According to r²SCAN+rVV10 and r²SCAN, ZnBa2P2 (space group Cmc21, orthorhombic) has an elastic stiffness constant C44 of 21.3 GPa, an elastic stiffness constant C55 of 27.5 GPa and an elastic stiffness constant C66 of 34.4 GPa.

At the hybrid DFT (HSE06) level, the (001) facet of iron monoaluminide (space group Imma, orthorhombic) (12.2 Å thick) shows a calculated band gap Eg of 0.00 eV. In the lab, bulk FeAl (Pm-3m) shows a band gap of 0 eV (metallic, no gap).

At the r²SCAN+rVV10 level, Ba3Sr3Sb2P4 (space group P-62m) shows a phosphorus electric field gradient (Vzz) of 12.1 ×10²¹ V/m² and a η of the EFG at P of 0.00.

According to DFT (r2SCAN), Ag5Mg5Ca2 (space group Pmmm, orthorhombic) has a width of the hyperbolic region of 0.00 eV and an avg. Im ε_inter for λ from 800 to 2500 nm of 29.

According to DFT (r2SCAN), ZrTiMoRh (space group P4mm) has a mean atoms-in-molecules (AIM) basin volume for Zr of 13.7 Å³, a mean atoms-in-molecules (AIM) basin volume for Ti of 10.4 Å³, a mean atoms-in-molecules (AIM) basin volume for Mo of 20.9 Å³ and a mean atoms-in-molecules (AIM) basin volume for Rh of 21.5 Å³.

At the a dielectric-dependent hybrid with spin–orbit coupling level, the junction between KTaO3 and CaSnO3, pseudomorphic on KNbO3(001) shows a band offset VBM(first layer) − VBM(second layer) of 0.619 eV, a calculated band gap of the first layer of 3.755 eV and a calculated band gap of the second layer of 4.792 eV.

At the r²SCAN+rVV10 level, Ga2ZnTe2Se2 (space group P1, triclinic) shows a me* at 9° from [1−11] of 0.17 m_e, a me* at 16° from [1−1−1] of 0.19 m_e and a me* at 6° from [111] of 0.29 m_e.

At the r²SCAN+rVV10 with HSE06 band edges level, octachloronaphthalene (space group P21/c, monoclinic) shows a p-type doping limit above the VBM of -1.21 eV and an n-type doping limit below the CBM of -0.05 eV.